DFT results

crystal & space group & case & lab value & theory & remark & result \\
\hline
Cu$_3$Ni & I4/mmm & - & - & r2SCAN & - & states at the Fermi level per eV per atom of its element (Ni 3d) 0.68; states at the Fermi level per eV per atom of its element (Cu 3d) 0.13 \\
BeCu$_2$GeSe$_4$ & I$\bar{4}$2m & - & - & PET-OMAD-S (machine-learned potential) & - & lowest optical phonon at the zone centre (negative if imaginary) 83.77 cm⁻¹; mean lattice thermal conductivity at 300 K 8.930 W/(m K); lattice thermal conductivity across the c axis at 300 K 9.358 W/(m K); lattice thermal conductivity along the c axis at 300 K 8.074 W/(m K); mean lattice thermal conductivity at 300 K with a single isotope of each element 9.154 W/(m K) \\
TiPd9Al2 & P4/mmm & - & - & r2SCAN & - & colour CIELAB (L*) 85; colour CIELAB (a*) -2; colour CIELAB (b*) 5; colour CIELAB (C*) 6 \\
marrite (AgAsPbS$_3$) & - & - & volume = 22.90 Å³/atom (diffraction) & r2SCAN & - & volume 23.7 Å³/atom \\
C15 LaRu$_2$ & - & - & - & r2SCAN & - & absorption of a small sphere in water (400 to 700 nm) 12 μm²/μm³; absorption of a small sphere in water (700 to 1350 nm) 2.8 μm²/μm³ \\
praseodymium phosphide & Fm$\bar{3}$m & conduction-band electrons & - & r2SCAN + spin-orbit coupling & The undoped crystal's own electrons and holes change the coefficient by 10 μV/K or more up to 10²⁰ per cm³ at 300 K, up to 10²⁰ at 600 K and up to 10²⁰ at 900 K, and the second set's often at heavier doping and lower temperature too. Those values hang on the overlap, and on giving electrons and holes the same relaxation time. r2SCAN can close a real gap. In the DFT code and without spin-orbit coupling, HSE06 gives these bands no gap & highest power factor over relaxation time (300 K) 3.4 ×10¹⁰ W/(m K² s); highest power factor over relaxation time (600 K) 12 ×10¹⁰ W/(m K² s); highest power factor over relaxation time (900 K) 24 ×10¹⁰ W/(m K² s) \\
As$_2$Be$_2$Ge$_2$PSb & C2 & - & - & PBEsol & doubtful: the gap is so narrow that the bands may be inverted & hole mass (harmonic mean over directions) 0.150 m_e \\
BC$_2$Ti$_4$ & Cmcm & - & - & r2SCAN & - & unscreened plasma energy of free electrons 2.86 eV; least unscreened plasma energy over polarisations 2.23 eV; lowest plasmon 21.08 eV; sunlight absorbed by an opaque piece 49 %; daylight through a 10 nm film 26 %; width of hyperbolic range 0.00 eV \\
Cu$_2$GeNiO$_4$ & P2/m & - & - & r2SCAN+U & - & elastic constant (C11) 257 GPa; elastic constant (C12) 82.4 GPa; elastic constant (C13) 109 GPa; elastic constant (C22) 252 GPa; elastic constant (C23) 105 GPa; elastic constant (C33) 515 GPa \\
BaPdO2 & Cmcm & at 600 K & - & r2SCAN & - & median speed (heat carriers along the worst direction) 1.3 km/s; median lifetime (heat carriers along the worst direction) 6.4 ps \\
HoMn$_2$O$_5$ & Pbam & - & - & r2SCAN+U & - & distance to the next valence band of its spin 0.00 eV \\
Co$_5$CuTi$_6$ & Immm & (001) facet, 12.5 Å film & - & r2SCAN & doubtful & density of states within about 0.2 eV of the Fermi level 0.649 states/eV per atom; spin polarisation near the Fermi level 18.26 %; largest spin moment on one atom 1.421 μB \\
CaLaPtSi$_3$ & Fmmm & - & - & r2SCAN & - & field gradient Vzz (Ca) -1.01 ×10²¹ V/m²; field gradient's asymmetry (Ca) 0.64; quadrupole coupling size (Ca) 0.999 MHz; highest NQR line (Ca) 0.205 MHz; field gradient Vzz (La) -2.17 ×10²¹ V/m² \\
K$_2$P$_2$Pd & Cmcm & - & - & r2SCAN+rVV10 & - & electrons per atom (filled shells, K 3p) 6.0; band centre from the valence band top (filled shells, K 3p) -14.88 eV; electrons per atom (filled shells, Pd 4d) 9.2; band centre from the valence band top (filled shells, Pd 4d) -2.87 eV; electrons per atom (filled shells, P 3p) 3.9; band centre from the valence band top (filled shells, P 3p) -2.91 eV \\
RuTe$_6$Ti$_3$ & R$\bar{3}$ & - & - & r2SCAN & - & mean Bader charge (Ti) 1.43 e; mean Bader charge (Ru) -0.02 e; mean Bader charge (Te) -0.71 e \\
AlCrN$_5$Sc$_3$ & R3m & - & - & r2SCAN & - & formation energy -1.73 eV/atom \\
GeOs$_4$P$_3$Sr$_2$ & Amm2 & - & - & HSE06 & doubtful: it includes the strain energy of another functional's geometry & formation energy -0.63 eV/atom \\
B$_4$DyMo & Pbam & - & - & r2SCAN + spin-orbit coupling & The undoped crystal's own electrons and holes change the coefficient by 10 μV/K or more up to 10¹⁸ per cm³ at 300 K, up to 10¹⁹ at 600 K and up to 10²⁰ at 900 K, and the second set's often at heavier doping and lower temperature too. Those values, of which some even have their sign reversed, hang on the gap, and on giving electrons and holes the same relaxation time. r2SCAN usually makes a gap too narrow. In the DFT code and without spin-orbit coupling, HSE06 gives these bands a gap of 0.49 eV & undoped conductivity over relaxation time (300 K) 0.018 ×10¹⁸ per Ω m s; undoped conductivity over relaxation time (600 K) 0.93 ×10¹⁸ per Ω m s; undoped conductivity over relaxation time (900 K) 4.1 ×10¹⁸ per Ω m s \\
FeIrRu & Imm2 & - & - & r2SCAN & - & states at the Fermi level per eV per atom of its element (Fe 3d) 0.90; states at the Fermi level per eV per atom of its element (Ru 4d) 1.04; states at the Fermi level per eV per atom of its element (Ir 5d) 0.76 \\
Ag3Cu & P4/nmm & - & - & r2SCAN & - & lattice constant a 2.892 Å; lattice constant c 15.15 Å \\
Se$_4$SrY$_3$ & Cmmm & - & - & r2SCAN+rVV10 & - & calculated band gap 0.00 eV \\
BiInSn$_2$ & Pmmn & (102) facet & - & RPBE & - & surface energy 0.21 J/m2 \\
Sc3CoAl3Sn2 & P31m & - & - & r2SCAN & - & density of states within about 0.4 eV of the Fermi level 0.417 states/eV per atom \\
amorphous Ge–Te–Se (11 at.% Ge, 37 at.% Te and 52 at.% Se) & - & - & - & r2SCAN with HSE06's shift & a learned potential made the glass & refractive index at 1550 nm 3.392 \\